DFT results

According to DFT (r2SCAN), SmCdGa (P-62m, no. 189) has a vibrational entropy (50 K) of 17.4 J/(mol K), a vibrational entropy (100 K) of 50.7 J/(mol K), a vibrational entropy (200 K) of 96.6 J/(mol K), a vibrational entropy (298 K) of 125.1 J/(mol K), a vibrational entropy (600 K) of 176.7 J/(mol K) and a vibrational entropy (1000 K) of 214.8 J/(mol K).
According to r2SCAN+rVV10, C7H5KOS (C2/c, no. 15) has a vibrational entropy (50 K) of 32 J/(mol K), a vibrational entropy (100 K) of 75 J/(mol K), a vibrational entropy (200 K) of 146 J/(mol K), a vibrational entropy (298 K) of 201 J/(mol K), a vibrational entropy (600 K) of 344 J/(mol K) and a vibrational entropy (1000 K) of 486 J/(mol K).
At the DFT (r2SCAN) level, Ga2(SeO4)3 (R-3, no. 148) shows a vibrational entropy (50 K) of 26 J/(mol K), a vibrational entropy (100 K) of 87 J/(mol K), a vibrational entropy (200 K) of 216 J/(mol K), a vibrational entropy (298 K) of 325 J/(mol K), a vibrational entropy (600 K) of 566 J/(mol K) and a vibrational entropy (1000 K) of 768 J/(mol K).
At the DFT (r2SCAN) level, CaLa2SnO6 (R-3, no. 148) shows a vibrational entropy (50 K) of 24 J/(mol K), a vibrational entropy (100 K) of 72 J/(mol K), a vibrational entropy (200 K) of 165 J/(mol K), a vibrational entropy (298 K) of 240 J/(mol K), a vibrational entropy (600 K) of 396 J/(mol K) and a vibrational entropy (1000 K) of 519 J/(mol K).
According to DFT (r2SCAN), Y5N (R-3m, no. 166) has a vibrational entropy (50 K) of 24.0 J/(mol K), a vibrational entropy (100 K) of 76.8 J/(mol K), a vibrational entropy (200 K) of 158.4 J/(mol K), a vibrational entropy (298 K) of 213.0 J/(mol K), a vibrational entropy (600 K) of 313.8 J/(mol K) and a vibrational entropy (1000 K) of 389.4 J/(mol K).
According to DFT (r2SCAN), SiP2O7 (P21/c, no. 14) has a vibrational entropy (50 K) of 2 J/(mol K), a vibrational entropy (100 K) of 15 J/(mol K), a vibrational entropy (200 K) of 61 J/(mol K), a vibrational entropy (298 K) of 109 J/(mol K), a vibrational entropy (600 K) of 233 J/(mol K) and a vibrational entropy (1000 K) of 346 J/(mol K).
At the r2SCAN+U level, Nd2Mo2O7 (I41/a, no. 88) shows a vibrational entropy (50 K) of 18 J/(mol K), a vibrational entropy (100 K) of 60 J/(mol K), a vibrational entropy (200 K) of 152 J/(mol K), a vibrational entropy (298 K) of 231 J/(mol K), a vibrational entropy (600 K) of 399 J/(mol K) and a vibrational entropy (1000 K) of 534 J/(mol K).
According to r2SCAN+U, BaMnF4 (Cmc21, no. 36) has a vibrational entropy (50 K) of 21.0 J/(mol K), a vibrational entropy (100 K) of 60.6 J/(mol K), a vibrational entropy (200 K) of 131.4 J/(mol K), a vibrational entropy (298 K) of 182.4 J/(mol K), a vibrational entropy (600 K) of 281.4 J/(mol K) and a vibrational entropy (1000 K) of 357.0 J/(mol K).
At the DFT (r2SCAN) level, Ba6HfO8 (Fm-3m, no. 225) shows a vibrational entropy (50 K) of 64 J/(mol K), a vibrational entropy (100 K) of 170 J/(mol K), a vibrational entropy (200 K) of 346 J/(mol K), a vibrational entropy (298 K) of 474 J/(mol K), a vibrational entropy (600 K) of 722 J/(mol K) and a vibrational entropy (1000 K) of 909 J/(mol K).
At the DFT (r2SCAN) level, MgPtAsO6 (P-31c) shows a vibrational entropy (50 K) of 6.3 J/(mol K), a vibrational entropy (100 K) of 27.9 J/(mol K), a vibrational entropy (200 K) of 85.5 J/(mol K), a vibrational entropy (298 K) of 141.3 J/(mol K), a vibrational entropy (600 K) of 270.9 J/(mol K) and a vibrational entropy (1000 K) of 378.9 J/(mol K).
At the DFT (r2SCAN) level, La2OS2 (Pnma, no. 62) shows a vibrational entropy (50 K) of 16.0 J/(mol K), a vibrational entropy (100 K) of 50.0 J/(mol K), a vibrational entropy (200 K) of 110.5 J/(mol K), a vibrational entropy (298 K) of 154.0 J/(mol K), a vibrational entropy (600 K) of 237.0 J/(mol K) and a vibrational entropy (1000 K) of 299.5 J/(mol K).
At the DFT (r2SCAN) level, Ca2ZrTiSi2O10 (P-1) shows a vibrational entropy (50 K) of 13 J/(mol K), a vibrational entropy (100 K) of 58 J/(mol K), a vibrational entropy (200 K) of 168 J/(mol K), a vibrational entropy (298 K) of 267 J/(mol K), a vibrational entropy (600 K) of 494 J/(mol K) and a vibrational entropy (1000 K) of 685 J/(mol K).
According to DFT (r2SCAN), Zn2SnGeP4 (I-4) has a vibrational entropy (50 K) of 20.8 J/(mol K), a vibrational entropy (100 K) of 68.0 J/(mol K), a vibrational entropy (200 K) of 155.2 J/(mol K), a vibrational entropy (298 K) of 221.6 J/(mol K), a vibrational entropy (600 K) of 352.0 J/(mol K) and a vibrational entropy (1000 K) of 452.0 J/(mol K).
At the r2SCAN+U level, Mg2CoNb2O8 (C2/c, no. 15) shows a vibrational entropy (50 K) of 9 J/(mol K), a vibrational entropy (100 K) of 44 J/(mol K), a vibrational entropy (200 K) of 138 J/(mol K), a vibrational entropy (298 K) of 224 J/(mol K), a vibrational entropy (600 K) of 415 J/(mol K) and a vibrational entropy (1000 K) of 572 J/(mol K).
According to r2SCAN+rVV10, He (Fm-3m, no. 225) has a vibrational entropy (50 K) of 57.9 J/(mol K), a vibrational entropy (100 K) of 75.1 J/(mol K), a vibrational entropy (200 K) of 92.4 J/(mol K), a vibrational entropy (298 K) of 102.3 J/(mol K), a vibrational entropy (600 K) of 119.8 J/(mol K) and a vibrational entropy (1000 K) of 132.5 J/(mol K).
According to DFT (r2SCAN), PrMgPt (P-62m, no. 189) has a vibrational entropy (50 K) of 20.7 J/(mol K), a vibrational entropy (100 K) of 52.2 J/(mol K), a vibrational entropy (200 K) of 95.7 J/(mol K), a vibrational entropy (298 K) of 123.6 J/(mol K), a vibrational entropy (600 K) of 174.9 J/(mol K) and a vibrational entropy (1000 K) of 213.0 J/(mol K).
At the r2SCAN+U+rVV10 level, In2CrF5 (P-1, no. 2) shows a vibrational entropy (50 K) of 39.2 J/(mol K), a vibrational entropy (100 K) of 95.2 J/(mol K), a vibrational entropy (200 K) of 186.4 J/(mol K), a vibrational entropy (298 K) of 252.0 J/(mol K), a vibrational entropy (600 K) of 381.6 J/(mol K) and a vibrational entropy (1000 K) of 481.6 J/(mol K).
According to DFT (r2SCAN), Ca5Si2N6 (C2/m, no. 12) has a vibrational entropy (50 K) of 13 J/(mol K), a vibrational entropy (100 K) of 55 J/(mol K), a vibrational entropy (200 K) of 151 J/(mol K), a vibrational entropy (298 K) of 235 J/(mol K), a vibrational entropy (600 K) of 425 J/(mol K) and a vibrational entropy (1000 K) of 581 J/(mol K).
According to DFT (r2SCAN), CsCl-type YIn has a vibrational entropy (50 K) of 15.4 J/(mol K), a vibrational entropy (100 K) of 38.6 J/(mol K), a vibrational entropy (200 K) of 69.4 J/(mol K), a vibrational entropy (298 K) of 88.6 J/(mol K), a vibrational entropy (600 K) of 123.0 J/(mol K) and a vibrational entropy (1000 K) of 148.4 J/(mol K).
At the r2SCAN+U+rVV10 level, AuTiF6 (P-1, no. 2) shows a vibrational entropy (50 K) of 29.6 J/(mol K), a vibrational entropy (100 K) of 76.0 J/(mol K), a vibrational entropy (200 K) of 156.8 J/(mol K), a vibrational entropy (298 K) of 219.2 J/(mol K), a vibrational entropy (600 K) of 344.8 J/(mol K) and a vibrational entropy (1000 K) of 444.0 J/(mol K).
According to DFT (r2SCAN), Cu2MgSiSe3S (Cm, no. 8) has a vibrational entropy (50 K) of 32.8 J/(mol K), a vibrational entropy (100 K) of 92.0 J/(mol K), a vibrational entropy (200 K) of 190.4 J/(mol K), a vibrational entropy (298 K) of 259.2 J/(mol K), a vibrational entropy (600 K) of 392.0 J/(mol K) and a vibrational entropy (1000 K) of 492.0 J/(mol K).
According to DFT (r2SCAN), GeSi2O6 (C2/c, no. 15) has a vibrational entropy (50 K) of 12.6 J/(mol K), a vibrational entropy (100 K) of 37.8 J/(mol K), a vibrational entropy (200 K) of 92.7 J/(mol K), a vibrational entropy (298 K) of 142.2 J/(mol K), a vibrational entropy (600 K) of 259.2 J/(mol K) and a vibrational entropy (1000 K) of 361.8 J/(mol K).
According to r2SCAN+rVV10, cubic AlSb has a vibrational entropy (50 K) of 8.8 J/(mol K), a vibrational entropy (100 K) of 23.2 J/(mol K), a vibrational entropy (200 K) of 47.2 J/(mol K), a vibrational entropy (298 K) of 64.4 J/(mol K), a vibrational entropy (600 K) of 97.6 J/(mol K) and a vibrational entropy (1000 K) of 122.6 J/(mol K). Experiment gives AlSb (F-43m) a standard entropy of 63 J/(mol K) (zincblende, 298 K).
According to DFT (r2SCAN), Ca3Ga2P4 (Pnnm, no. 58) has a vibrational entropy (50 K) of 18.0 J/(mol K), a vibrational entropy (100 K) of 72.0 J/(mol K), a vibrational entropy (200 K) of 178.2 J/(mol K), a vibrational entropy (298 K) of 256.5 J/(mol K), a vibrational entropy (600 K) of 405.0 J/(mol K) and a vibrational entropy (1000 K) of 518.4 J/(mol K).
According to DFT (r2SCAN), Zn4B6O13 (I-43m, no. 217) has a vibrational entropy (50 K) of 9 J/(mol K), a vibrational entropy (100 K) of 53 J/(mol K), a vibrational entropy (200 K) of 161 J/(mol K), a vibrational entropy (298 K) of 269 J/(mol K), a vibrational entropy (600 K) of 550 J/(mol K) and a vibrational entropy (1000 K) of 807 J/(mol K).
According to r2SCAN+rVV10, C8H4KNO2 (P21/c, no. 14) has a vibrational entropy (50 K) of 26 J/(mol K), a vibrational entropy (100 K) of 67 J/(mol K), a vibrational entropy (200 K) of 136 J/(mol K), a vibrational entropy (298 K) of 195 J/(mol K), a vibrational entropy (600 K) of 347 J/(mol K) and a vibrational entropy (1000 K) of 501 J/(mol K).
According to DFT (r2SCAN), La2YSbO7 (Imma, no. 74) has a vibrational entropy (50 K) of 19 J/(mol K), a vibrational entropy (100 K) of 65 J/(mol K), a vibrational entropy (200 K) of 162 J/(mol K), a vibrational entropy (298 K) of 242 J/(mol K), a vibrational entropy (600 K) of 411 J/(mol K) and a vibrational entropy (1000 K) of 547 J/(mol K).
According to DFT (r2SCAN), SmMg2H7 (P41212, no. 92) has a vibrational entropy (50 K) of 9 J/(mol K), a vibrational entropy (100 K) of 30 J/(mol K), a vibrational entropy (200 K) of 72 J/(mol K), a vibrational entropy (298 K) of 108 J/(mol K), a vibrational entropy (600 K) of 211 J/(mol K) and a vibrational entropy (1000 K) of 316 J/(mol K).
According to DFT (r2SCAN), Mn2AlSi (I4/mmm, no. 139) has a vibrational entropy (50 K) of 3.2 J/(mol K), a vibrational entropy (100 K) of 20.0 J/(mol K), a vibrational entropy (200 K) of 62.0 J/(mol K), a vibrational entropy (298 K) of 94.8 J/(mol K), a vibrational entropy (600 K) of 160.0 J/(mol K) and a vibrational entropy (1000 K) of 210.0 J/(mol K).
According to r2SCAN+rVV10, BiSeI (Pnma, no. 62) has a vibrational entropy (50 K) of 33.3 J/(mol K), a vibrational entropy (100 K) of 70.5 J/(mol K), a vibrational entropy (200 K) of 117.3 J/(mol K), a vibrational entropy (298 K) of 146.1 J/(mol K), a vibrational entropy (600 K) of 198.0 J/(mol K) and a vibrational entropy (1000 K) of 236.1 J/(mol K). Experimentally, it has a standard entropy of 147.4 J/(mol K) (powder, 298 K, EMF of concentration cells).
At the DFT (r2SCAN) level, PdPt2F9 (C2, no. 5) shows a vibrational entropy (50 K) of 42 J/(mol K), a vibrational entropy (100 K) of 110 J/(mol K), a vibrational entropy (200 K) of 232 J/(mol K), a vibrational entropy (298 K) of 325 J/(mol K), a vibrational entropy (600 K) of 515 J/(mol K) and a vibrational entropy (1000 K) of 664 J/(mol K).
At the DFT (r2SCAN) level, CsIn3O5 (Pnma, no. 62) shows a vibrational entropy (50 K) of 27.9 J/(mol K), a vibrational entropy (100 K) of 76.5 J/(mol K), a vibrational entropy (200 K) of 162.9 J/(mol K), a vibrational entropy (298 K) of 232.2 J/(mol K), a vibrational entropy (600 K) of 373.5 J/(mol K) and a vibrational entropy (1000 K) of 484.2 J/(mol K).